Simulation summary

## ZnFe3Mn2 in #123
DFT-r2SCAN results
ω_p: 3.22 eV
RMS Fermi velocity: 3.29 ×10⁵ m/s
product of resistivity and mean free path: 19.6 ×10⁻¹⁶ Ω m²
lowest plasma frequency ω_p: 2.46 eV
largest intraband plasma frequency: 3.54 eV
resistivity scaling figure of merit ρλ for the best axis: 15.8 ×10⁻¹⁶ Ω m²

## CrTaN2 in P63/mmc, (10-12) surface
DFT-PBEsol results
vacuum work function: 4.24 eV

## ScRbS2 in #166
DFT-PBEsol results
remark: without LO-TO splitting
highest phonon wavenumber at q = 0 (without LO–TO splitting): 326 1/cm

## Mg2GaO5B in #55, 600 K
DFT-r2SCAN results
lattice contribution to the thermal conductivity parallel to a: 4.2 W/m·K
b-direction phonon thermal conductivity k_ph: 4.2 W/m·K
κ_L,c: 9.2 W/m·K

## Fe3CuLiSe4 in #215
DFT-r2SCAN results
volumetric mass density: 4.81 g/cm^3
decomposition energy (negative if stable): 118 meV/atom
crystal binding energy relative to isolated atoms: 3.72 eV/atom

## MnPuO6H2 in #8
DFT-r2SCAN results
N_v at 300 K: 9.8e+19 per cm³
VB1–VB2 splitting in the spin channel of the VBM: 0.27 eV
energy separation between the spin-up and spin-down valence-band maxima: 0.53 eV

## ZrV2N in P4/nmm
PET-OMat-S (machine-learned potential) results
average volume per atom: 13.2 Å3/atom

## Sc2ZnS4 in #227
DFT-r2SCAN results
mean longitudinal optical phonon energy: 44 meV

## In2CuGa3O6 in C2/m, -1.5% biaxial strain in the (001) plane
MACE-MPA-0 (machine-learned potential) results
strain energy per atom: 5.446 meV/atom
mean in-plane stress (negative in compression): -4.718 GPa

## CuLa3Ge2 in #62
DFT-r2SCAN results
number of 4s electrons per germanium atom in filled states: 1.4
occupied Ge 4s band centre relative to E_F: -8.10 eV
number of 4p electrons per germanium atom in filled states: 3.1
occupied Ge 4p band centre relative to E_F: -1.80 eV

## Mo3NbHf2 in #166
DFT-r2SCAN results
compression modulus: 192 GPa

## PuThRb2S4 in #10
r2SCAN+rVV10 results
mean atoms-in-molecules (AIM) basin volume for Rb: 27.7 Å3
mean atoms-in-molecules (AIM) basin volume for Th: 21.8 Å3
mean atoms-in-molecules (AIM) basin volume for Pu: 22.2 Å3
mean atoms-in-molecules (AIM) basin volume for S: 32.5 Å3

## CO2 in Pnma, at 4 GPa
rev-vdW-DF2 results
average volume per atom: 11.6 Å3/atom
experimental value: CO2 (Pa-3) at ambient pressure: volume 14.82 Å³/atom (150 K, diffraction)

## Cu3Au-type Pt3Cr
r2SCAN, corrected for spin-orbit coupling results
formation energy per atom: -0.32 eV/atom

## PdAgF6 in #2
DFT-HSE06 results
calculated bandgap energy: 2.33 eV

## CuSi in #71, (017) slab
DFT-PBEsol results
surface energy: 1.10 J m⁻²

## half-Heusler ZrFeTe, negative charge carriers (e⁻)
HSE06 with spin–orbit coupling results
peak relaxation-time-normalized power factor at 300 K: 35 ×10¹⁰ W/(m K² s)
peak relaxation-time-normalized power factor at 600 K: 90 ×10¹⁰ W/(m K² s)
peak relaxation-time-normalized power factor at 900 K: 130 ×10¹⁰ W/(m K² s)

## Pt2AgS4 in #10
DFT-r2SCAN results
46 component of the elastic stiffness tensor in Voigt notation: -7.3 GPa

## amorphous gallium-silicon-selenium (13 at.% Ga, 17 at.% Si and 70 at.% Se)
a learned potential results
specific mass: 3.733 g/cm^3
total atom concentration: 32.525 atoms/nm³
average number of nearest neighbors per atom: 2.657

## SrMg2Ag2Sn2 in R-3m
DFT-r2SCAN results
shear modulus G: 27.4 GPa
Young modulus: 69.2 GPa
lateral contraction ratio ν: 0.26
volumetric mass density: 5.75 g/cm^3
hydrostatic bulk modulus: 47.4 GPa
universal elastic anisotropy (A_U): 1.9

## ZrIr2Pd in P4/mmm, on the lattice of ZrIr2Ni
PET-OMat-S (machine-learned potential) results
remark: without LO-TO splitting
highest phonon wavenumber at q = 0 (without LO–TO splitting): 236 1/cm

## chalcopyrite SnBeP2
DFT-r2SCAN results
direction-averaged coefficient of linear thermal expansion (CLTE) at 300 K: 5.5 ppm/°C
mean coefficient of linear thermal expansion from 300 to 1000 K: 6.9 ppm/°C
direction-averaged linear thermal expansivity at 300 K from a full quasi-harmonic calculation: 5.6 ppm/°C
Grüneisen parameter γ at 300 K: 0.75
thermal pressure coefficient at 300 K: 1.3 MPa/K
ΔV_ZP/V_static: 0.68 % of volume

## Rh4NiSc5 in #123
DFT-r2SCAN results
shortest Sc–Ni bond length: 2.74 angstrom
shortest Sc–Rh bond length: 2.77 angstrom

## CaSrF4 in #166, H(i) defect, defect formation energy minimized over growth conditions
r2SCAN with HSE06 band edges results
formation energy at the VBM for charge state +1: -3.21 eV
formation energy at the VBM for charge state 0: 3.12 eV
formation energy at the VBM for charge state -1: 8.54 eV

## Ba2Sb2Te5 in Pnnm
DFT-r2SCAN results
volumetric mass density: 5.63 g/cm^3
decomposition energy (negative if stable): 4 meV/atom
crystal binding energy relative to isolated atoms: 3.29 eV/atom

## MgB2O7H6 in #86
DFT-r2SCAN results
dE_g/dP: 100 meV/GPa
calculated slope of E_g versus the natural logarithm of volume: -5.65 eV
calculated V(∂E_g^dir/∂V): -5.92 eV
hydrostatic bulk modulus: 56.3 GPa

## Pb2TeSe in #166
DFT-r2SCAN results
shear modulus G: 27 GPa
Young modulus: 69 GPa

## Mo4W2Nb in #69
DFT-r2SCAN results
average volume per atom: 16.0 Å3/atom

## BaCa2Ag9 in R-3m
DFT-r2SCAN results
Ba 5d partial density of states at the Fermi level per eV per Ba atom: 0.83
Ca 3d partial density of states at the Fermi level per eV per Ca atom: 0.40
Ag 4d partial density of states at the Fermi level per eV per Ag atom: 0.043

## TiHf3O8 in #65, same cell size and shape as Hf3ZrO8
DFT-PBEsol results
remark: doubtful
harmonic average of the effective mass of holes over crystal directions: 0.687 m0

## P63/mmc PtSb(10-10) on Im-3m K(110)
r2SCAN+rVV10 results
interfacial work of separation: 1.12 J m⁻²
shortest interfacial contact distance: 3.19 angstrom
contact potential across the interface: 2.18 eV

## Ta2Hf2C3 in #12
MACE-MPA-0 (machine-learned potential) results
remark: without LO-TO splitting
highest phonon wavenumber at q = 0 (without LO–TO splitting): 653 1/cm